Calculated properties

[the Bethe-Salpeter equation (on r2SCAN's bands)] wurtsalt ZnZrN2, gap: G0W0: binding energy of the lowest singlet exciton by the Bethe-Salpeter equation = 0.174 eV, height of the first bright exciton above the lowest singlet = 15 meV, separation of the lowest singlet from the first that isn't dark = 15 meV, total oscillator strength of the first bright exciton = 1.98 per nm³, best-polarised oscillator strength of the first bright exciton = 3.0 per nm³, height of the lowest singlet exciton above the lowest triplet = 22.4 meV
[r²SCAN] rhombohedral Y4N3 [R-3m], 4 GPa: change in volume = -3.204 %
[r²SCAN] BaMg2In2 [I4/mmm]: interband ε2 (0.5 eV) = 27, interband ε2 (0.75 eV) = 17, interband ε2 (1 eV) = 15, interband ε2 (1.25 eV) = 16, interband ε2 (1.5 eV) = 18, interband ε2 (2 eV) = 18
[r2SCAN+DMFT at 600 K with a fixed double counting] tetragonal Ti4CrFeC4H2 [P4mm], double counting: fixed, bands: r2scan, kelvin: 600: magnetic ions' share of the states at the poorer edge of the gap by DMFT, taken as 0 if there is no gap or a wide band sets it = 0.00 %
[MACE-MPA-0 (machine-learned potential)] hexagonal Ta2Nb3C2N3 [P-6m2]: volume = 11 Å³ per atom
[HSE06+BSE] monoclinic PbNb2O6 (lead niobate) [C2/m]: binding energy of the lowest direct exciton = 0.510 eV, energy of the lowest bright exciton = 3.488 eV, refractive index at 589 nm with excitons = 2.367 [experimental value: PbNb2O6 (phase not stated): refractive index = 2.4 (at 671 nm, least principal value)]
[r²SCAN] Y2IrCu3 [R-3m]: density of states within about 0.2 eV of the Fermi level = 0.573 states/eV per atom
[r2SCAN+U] triclinic Na2MnU2(C2O4)6·4H2O [P-1]: formation energy = -1.6 eV per atom
[r2SCAN+SOC] monoclinic Cd2Sn2SbP3 [C2], n-type conduction (remark: The undoped crystal's own electrons and holes change the coefficient by 10 μV/K or more up to 10¹⁸ per cm³ at 900 K, and the second set's often at heavier doping and lower temperature too. Those values hang on the gap, and on giving electrons and holes the same relaxation time. r2SCAN usually makes a gap too narrow. HSE06 gives these bands a gap of 0.79 eV): Seebeck coefficient at 300 K (doping 1e+18 per cm³) = -144 μV/K, Seebeck coefficient at 300 K (doping 1e+19 per cm³) = -48 μV/K
[r2SCAN+rVV10] Pm-3m NdZn(110)/Fm-3m TiC(100) stack, lattice match 2: work of separation = 2.15 J/m², shortest distance across = 1.98 Å, contact potential = -1.28 eV
[r2SCAN+rVV10] triclinic C6H10Br2HgN2S4 [P-1]: mean Bader basin volume (N) = 13.1 Å³, mean Bader basin volume (H) = 5.7 Å³, mean Bader basin volume (Hg) = 23.9 Å³, mean Bader basin volume (C) = 8.7 Å³, mean Bader basin volume (S) = 26.8 Å³, mean Bader basin volume (Br) = 38.0 Å³
[r²SCAN] orthorhombic Ti4PdCu [Cmmm]: reflectance (450 nm) = 60 %, reflectance (550 nm) = 63 %, reflectance (633 nm) = 61 %, reflectance (650 nm) = 62 %
[SevenNet-l3i5 (machine-learned potential)] rhombohedral Pb2CdSnTe4 [R3m] (remark: without LO-TO splitting): highest zone-center phonon frequency = 120 cm⁻¹
[mBEEF] hexagonal BaSr5O6 [P-62m]: mean electron effective mass = 0.75 electron masses
[r2SCAN with HSE06 band edges] TiO(SO4) [Pnma], O vacancy, site 4a at 0 0 0 (remark: further charges may be stable; The perfect crystal gains by a distortion that a defect or a carrier set off in another calculation, so it is probably unstable at 0 K, and these numbers are for the undistorted form): zero phonon line (hole capture at charge +1) = 2.61 eV, relaxation energy (hole capture at charge +1) = 1.08 eV, mean phonon energy (hole capture at charge +1) = 109 meV, lower bound on the Huang Rhys factor (hole capture at charge +1) = 9.8, classical barrier to nonradiative capture (hole capture at charge +1) = 0.55 eV, emission peak if radiative (hole capture at charge +1) = 1.54 eV
[r²SCAN] MnB4 [Pnnm] (remark: metallic, and in good metals electrons carry most of the heat): electronic thermal conductivity by Wiedemann Franz at 300 K (PBEsol) = 20 W/(m K), bulk over shear modulus = 1.06, longitudinal sound speed = 11.8 km/s, transverse sound speed = 7.63 km/s, mean sound speed = 8.37 km/s, Debye temperature = 1290 K, minimum lattice thermal conductivity = 4.0 W/(m K) [experimental value: MnB4 (monoclinic, P21/c): Debye temperature = 1095 K (calorimetric, thermal-relaxation calorimetry)]
[r²SCAN] triclinic CuSn(BO3)2 [P-1]: elastic constant (C44) = 54.9 GPa, elastic constant (C55) = 54.5 GPa, elastic constant (C66) = 106 GPa, elastic constant (C14) = -33.7 GPa, elastic constant (C15) = -4.2 GPa, elastic constant (C16) = 21.3 GPa
[RPA+ on HSE06's orbitals] ZnSe (zinc monoselenide), W interstitial migration, charge state +3, unpaired electrons: 3 (remark: this method missed its lab check): migration barrier (in all three dimensions) = 1.56 eV
[r2SCAN with HSE06 band edges] MgZn7O8 [P3m1], O vacancy, site 1b at 1/3 2/3 0.88, in the growth that favours it most (remark: further charges may be stable): formation energy with Fermi level in mid gap = 0.38 eV
[PBEsol+DMFT at 600 K with a fixed double counting, paramagnetic] tetragonal YMn2Ge2 [I4/mmm]: paramagnet's gap by DMFT = 0.0 eV, largest instantaneous local moment along one axis by DMFT = 3.31 μB, paramagnet's largest lasting local moment along one axis by DMFT = 3.02 μB
[r²SCAN] monoclinic ZnGeO3 (zinc metagermanate) [C2/c]: static dielectric constant = 11
[r2SCAN+rVV10] monoclinic SiS2 (silicon(IV) sulfide) [C2]: formation energy = -0.7 eV per atom [experimental value: SiS2 (Ibam): formation enthalpy = -250 kJ/mol (298 K, thermochemical tables)]
[r2SCAN+rVV10] I-42d CuAlTe2(110) on F-43m InP(110): valence offset (film less substrate) = 0.69 eV
[r²SCAN] tetragonal Li8Cr3Si6F6 [I4/mmm] (remark: the magnetic order is undecided): net magnetic moment = 0.1 μB per atom
[r²SCAN] orthorhombic RhZn6 [Cmmm]: interband ε2 (0.5 eV) = 59, interband ε2 (0.75 eV) = 45, interband ε2 (1 eV) = 36, interband ε2 (1.25 eV) = 24, interband ε2 (1.5 eV) = 17, interband ε2 (2 eV) = 13
[r²SCAN] tetragonal TbBi2O4Br [P4/mmm], T/K = 300: median speed (heat carriers along the best direction) = 1.9 km/s, median lifetime (heat carriers along the best direction) = 17 ps
[HSE06] NaBrF2 [R-3m], -3.6% biaxial strain in the (0001) plane (remark: doubtful: two programs disagree under PBEsol): refractive index at 193 nm = 2.003, extinction coefficient at 193 nm = 0.034
[r²SCAN] cubic La3RuIn [Pm-3m]: density = 6.46 g/cm³, energy above competing phases = 81 meV/atom, cohesive energy = 4.52 eV/atom, states at Fermi level = 0.88 per eV per atom
[r2SCAN+rVV10 shifted to the HSE06 gap] rhombohedral LaGaPo2 [R-3m]: refractive index at long wavelengths = 3.49, electronic permittivity = 12.2, refractive index at 589 nm = 4.65, birefringence at long wavelengths = 0.037, birefringence at 589 nm = 0.222, onset of direct absorption at 1 per μm = 1.68 eV
[PBEsol] α-PbO2-type germanium(IV) oxide: formation energy = -1.7 eV per atom [experimental value: GeO2 (β, trigonal, P3121): formation enthalpy = -555 kJ/mol]
[r²SCAN] trigonal NaLiSiF6 [P312] (remark: without LO-TO splitting): highest zone-center phonon frequency = 734 cm⁻¹
[r²SCAN] tetragonal Sr2AgZn4Ga3 [P-4m2]: formation energy = -0.4 eV per atom